Crystal & Space group & Case & Theory & Remark & Result & measured \\
\hline
Ag$_{4}$Au$_{9}$Ga$_{2}$ & P31m & - & r²SCAN & - & mean atomic volume 17.2 Å³ per atom & - \\
cubic Li4MnH6 & #229 & - & r²SCAN & - & mean atomic volume 9.1 Å³ per atom & - \\
Ba$_{2}$CoSi$_{2}$O$_{7}$ & P$\bar{4}$2$_{1}$m & - & r²SCAN+U & - & energy offset ΔE to the next same-spin valence band 0.39 eV & - \\
cubic CaS(100) on top of InSe(0001) (P6$_{3}$/mmc) & - & - & r²SCAN+rVV10 & - & ideal work of separation 0.268 J m-2; closest atomic contact across the interface 3.40 angstrom; interfacial dipole -0.190 eV & - \\
PdGe$_{12}$Si$_{16}$P$_{3}$ & P1 & - & r²SCAN & - & calculated energy band gap 0.00 eV & - \\
Au10ZnIn6 & C2/m & - & r²SCAN & - & In 5p orbital occupancy per atom 2.2; DOS-weighted average of E − E$_{F}$ over occupied In 5p states -3.88 eV & - \\
C$_{6}$H$_{4}$Cu$_{2}$N$_{4}$S$_{2}$ & P2$_{1}$/c & - & HSE06 & - & ε$_{∞}$ 3.57; optical refractive index 1.89; n$_{max}$ − n$_{min}$ 0.400; reflectance R (hν < E$_{g}$) 0.095; electronic polarizability α$_{e}$ 25.3 Å³ per formula unit & - \\
MnRh$_{3}$In$_{2}$ & P$\bar{3}$m1 & - & r²SCAN & - & first-neighbor distance r(Rh–In) 2.69 angstrom; first-neighbor distance r(Mn–Rh) 2.73 angstrom & - \\
Ba2Si5N8 & Pmn21 & electrons & r²SCAN + spin-orbit coupling & - & thermoelectric power (TEP) at 900 K with doping of 1e+18 per cubic centimetre -704 μV/K; thermoelectric power (TEP) at 900 K with doping of 1e+19 per cubic centimetre -506 μV/K; thermoelectric power (TEP) at 900 K with doping of 1e+20 per cubic centimetre -308 μV/K; thermoelectric power (TEP) at 900 K with doping of 1e+21 per cubic centimetre -122 μV/K & - \\
La$_{2}$RuGe & Amm2 & - & PET-OMat-S (machine-learned potential) & - & bulk elastic modulus 64 GPa & - \\
Mg3ZnV2O8 & R-3m & -1.2% uniaxial strain along [0001] & PBEsol+DMFT & - & largest local d moment surviving at long times in the paramagnet 0.978 Bohr magnetons; largest instantaneous d-shell moment m$_{inst}$ 1.534 Bohr magnetons & - \\
Tb$_{2}$SnS$_{5}$ & Pbam & at 600 K & r²SCAN & - & lattice thermal conductivity 1.9 W/m·K; κ$_{lat}$ without phonon-isotope scattering 1.9 W/m·K; lattice thermal conductivity including grain-boundary scattering (100 nm grains) 1.5 W/m·K; thermal diffusivity due to phonons 0.96 mm²/s; C$_{V}$ per unit volume 1.93 MJ/(m³ K); heat-capacity-weighted anharmonic linewidth-to-frequency ratio in percent 4.0 & - \\
NbVRu$_{4}$Zn$_{2}$ & P4/mmm & 1 + 1 superlattice & PBEsol & - & electronic density of states near the Fermi level (within about 0.4 eV) 0.649 states/eV per atom & - \\
LaYIn$_{2}$Sc$_{4}$Te$_{4}$ & I4mm & - & vdW-DF2 & - & mean atomic volume 30.2 Å³ per atom & - \\
Sc$_{2}$S$_{2}$IBr & Pmm2 & - & r²SCAN+rVV10 & - & mean net atomic charge of Sc from Bader analysis 1.87 e; mean net atomic charge of S from Bader analysis -1.26 e; mean net atomic charge of I from Bader analysis -0.57 e; mean net atomic charge of Br from Bader analysis -0.66 e & - \\
HfV$_{2}$Se$_{6}$ & C2/m & - & r²SCAN+rVV10 & - & electric field gradient V$_{zz}$ at Hf -11.6 ×10²¹ V/m²; EFG asymmetry (Hf) 0.88; modulus of the hafnium nuclear quadrupole coupling e²Qq/h 948 MHz; highest nuclear quadrupole resonance frequency of hafnium 186 MHz; electric field gradient V$_{zz}$ at V -3.52 ×10²¹ V/m²; EFG asymmetry (V) 0.39 & - \\
delafossite copper indium oxide & - & +1.2% shear strain between [11-20] and [1-100] & PET-MAD-S 1.6 (machine-learned potential) & without LO-TO splitting & top zone-centre optical mode 660 cm⁻¹ & unstrained CuInO2 (3-layer polytype, R-3m): highest zone-centre phonon 678 cm⁻¹ (powder, Raman) \\
NiSb3 & Im-3 & - & r²SCAN & metallic, and in good metals electrons carry most of the heat & electronic thermal conductivity from the Wiedemann–Franz law at room temperature 22 W/m·K; bulk modulus divided by modulus of rigidity 2.06; longitudinal wave velocity 4.25 km/s; transverse elastic wave velocity v$_{t}$ 2.30 km/s; average acoustic velocity 2.57 km/s; characteristic Debye temperature Θ 265 K; minimum phonon thermal conductivity 0.59 W/m·K & - \\
V6CrCo & Pm-3 & - & r²SCAN & - & spectral reflectance R(λ) at 450 nm 63 %; spectral reflectance R(λ) at 550 nm 66 %; spectral reflectance R(λ) at 633 nm 69 %; spectral reflectance R(λ) at 650 nm 69 % & - \\
Ba$_{2}$BiRuO$_{6}$ & P6$_{3}$/mmc & - & r²SCAN shifted to the HSE06 gap & - & calculated absorption threshold measured from the band-gap energy 0.24 eV; photon energy at which the direct absorption coefficient reaches 10 μm⁻¹ 2.40 eV; direct optical absorption coefficient α at λ = 589 nm 4.3 per μm; maximum theoretical PV efficiency for a 0.5-micrometer-thick absorber (direct absorption only) 20.4 % & - \\
CrC & Fm-3m & -3% biaxial strain in the (001) plane & r²SCAN & - & calculated energy band gap 0.00 eV & - \\
Ba$_{5}$AgAu & P2$_{1}$/m & - & r²SCAN & - & free-carrier plasma frequency 1.39 eV; r.m.s. Fermi speed 2.03 ×10⁵ m/s; product of resistivity and mean free path 54.6 ×10⁻¹⁶ Ω m²; minimum plasma frequency 1.29 eV; ω$_{p}$,max 1.50 eV; product of bulk resistivity and mean free path (ρ$_{0λ}$) along the optimal axis 46.6 ×10⁻¹⁶ Ω m² & - \\
V5Ag & Cmmm & - & r²SCAN+rVV10 & - & electronic density of states near the Fermi level (within about 0.2 eV) 0.893 states/eV per atom & - \\
VZnSn$_{4}$ & P4/mcc & Mössbauer hyperfine parameters of 119Sn & r²SCAN & - & δ$_{IS}$ (Sn, rel. to CaSnO$_{3}$ or SnO$_{2}$) 2.41 mm/s; Mössbauer quadrupole splitting of tin 1.56 mm/s; electric field gradient V$_{zz}$ at Sn -17.7 ×10²¹ V/m²; EFG asymmetry (Sn) 0.61 & - \\